{"compound": "TiN: the TiN(001) surface with 1 Cl and 2 H added, and 1 N removed, structure 97ccf0", "method": "PBEsol", "energy difference ΔE with respect to the starting configuration [eV]": -0.32}
{"compound": "Ba2IrTaO6", "space_group": "Fm-3m", "method": "HSE06 hybrid DFT", "theoretical Eg^dir [eV]": 3.26}
{"compound": "NaZnAs", "space_group": "P4/nmm", "method": "DFT (PBEsol)", "elastic modulus C44 [GPa]": 20.69, "highest zone-center phonon frequency of the computed cell [1/cm]": 230.1, "ν (Hill average)": 0.270, "aggregate compressional wave velocity VP [km/s]": 4.030, "transverse acoustic velocity vT in polycrystalline form [km/s]": 2.263, "θD from the mean sound velocity [K]": 276.4}
{"compound": "Al3PSb2", "space_group": "#119", "system": "under +1.12% shear between [001] and [100]", "method": "PET-MAD-S 1.6+D3(BJ) (machine-learned potential)", "average lattice thermal conductivity at 300 K [W/(m·K)]": 28.41, "lattice thermal conductivity perpendicular to the c axis at 300 K [W/(m·K)]": 31.51, "mean κ_lat of the monoisotopic crystal at T = 300 K [W/(m·K)]": 28.93}
{"compound": "BaBC4N4", "space_group": "#12", "method": "HSE06 hybrid DFT", "theoretical E_gap [eV]": 4.68}
{"compound": "vanadium(V) oxide", "space_group": "#166", "method": "PET-OMat-S (machine-learned potential)", "lowest zone-center optical phonon frequency (negative if imaginary) [1/cm]": -46.19}
{"compound": "lautite (CuAsS)", "space_group": "Pnma", "method": "r2SCAN+D4", "D_calc [g/cc]": 4.97, "energy above the lowest-energy combination of other phases [meV/atom]": -24, "observed": "CuAsS (lautite, Pna21): density 4.9 g/cm³ (measured)"}
{"compound": "(110)-oriented zirconium silicate surface", "space_group": "#141", "system": "slab thickness = 9.4 Å", "method": "r2SCAN+rVV10", "surface ionization potential (IP) [eV]": 8.15}
{"compound": "antifluorite Rb2Se", "space_group": "Fm-3m", "system": "-2.25% biaxial strain in the (001) plane", "method": "WC", "atomic volume [A^3/atom]": 41.2, "observed": "unstrained Rb2Se (Fm-3m): volume 42.97 Å³/atom (diffraction)"}
{"compound": "MoW2Te6", "system": "nanosheet", "method": "HSE06@PBE", "theoretical E_gap [eV]": 1.65}
{"compound": "K2Tl8Se5", "space_group": "P1", "method": "r2SCAN+rVV10", "shear modulus of elasticity [GPa]": 12, "elastic modulus (E) [GPa]": 30}
{"compound": "NiMnLaGe2", "space_group": "#119", "method": "r2SCAN meta-GGA", "max. atomic moment [Bohr magnetons]": 3.65, "μ_0M_s [T]": 0.52, "abs(P(EF)) [%]": 12, "energy advantage of parallel spin alignment over the best alternative arrangement [meV per magnetic atom]": 67}
{"compound": "Pb2Ba", "space_group": "#164", "method": "r2SCAN+rVV10", "formation enthalpy [eV atom⁻¹]": -0.64}
{"compound": "rhombohedral double perovskite OsCrSr2O6", "method": "r2SCAN meta-GGA", "net magnetic moment per magnetic atom with unconstrained spin directions [Bohr magnetons]": 0.00}
{"compound": "ThCaBr6", "space_group": "#51", "method": "r2SCAN+rVV10", "formation enthalpy [eV atom⁻¹]": -2.06}
{"compound": "Th2Na3KP4", "space_group": "#164", "method": "HSE06 hybrid DFT", "theoretical Eg^dir [eV]": 1.86}